DFT results

Compound, Space group, Case, Theory, Remark, Result, measured
RbIrS2, R-3m, -, DFT (r2SCAN), -, lattice constant a 3.735 Å; lattice constant c 21.00 Å; density 6.712 g/cm³; mean distance to the nearest neighbour 2.623 Å, -
Ni3ZnGa2, P-3m1, -, DFT (r2SCAN), -, magnetic moment 0.00 μB/atom, -
Ag2SiSe3, Cmc21, -, r2SCAN and r2SCAN+rVV10, -, electronic permittivity 7.59; ionic permittivity 2.91; refractive index 2.76; birefringence 0.165; reflectance below the gap 0.219; electronic polarisability 23.8 Å³ per formula unit, -
zircon-type ZrSiO4, -, Y_Zr–H_i pair, DFT (r2SCAN), -, transition level above valence band (0/-2) 4.19 eV, -
ordered In0.75Al0.25N, Cm, n-type carriers, HSE06 + SOC, -, Seebeck coefficient at 600 K (doping 1e+18 per cm³) -338 μV/K; Seebeck coefficient at 600 K (doping 1e+19 per cm³) -158 μV/K; Seebeck coefficient at 600 K (doping 1e+20 per cm³) -49 μV/K, -
Li4Ba, P63/mmc, -, DFT (r2SCAN), -, absorption of a small sphere in water (400 to 700 nm) 94 μm²/μm³; absorption of a small sphere in water (700 to 1350 nm) 4.5 μm²/μm³, -
LuNi5, P6/mmm, -, SevenNet-0 (machine-learned potential), -, volume 13.2 Å³/atom, volume 13.39 Å³/atom (diffraction)
Co4Sn5, Fmmm, -, DFT (r2SCAN), -, magnetic moment 0.00 μB/atom, -
LaEuGe2O7, C2, -, DFT (r2SCAN), -, volume 15.2 Å³/atom, -
NaBC, P-6m2, -, PBEsol+D3(BJ), -, lowest optical phonon at the zone centre (negative if imaginary) 236.1 cm⁻¹, -
KYMo2O8, Pbcn, -, DFT (r2SCAN), -, energy above hull 0.0 meV/atom; cohesive energy 5.89 eV/atom; density 4.00 g/cm³, "density 4.1 g/cm³ (orthorhombic, directly measured)"
CaCuSF, P4/nmm, "Nd_Ca center, in the growth regime where the defect forms most readily", r2SCAN with HSE06 band edges, further charges may be stable, formation energy with Fermi level at valence band top (charge +1) -0.49 eV; formation energy with Fermi level at valence band top (charge -1) 5.07 eV, -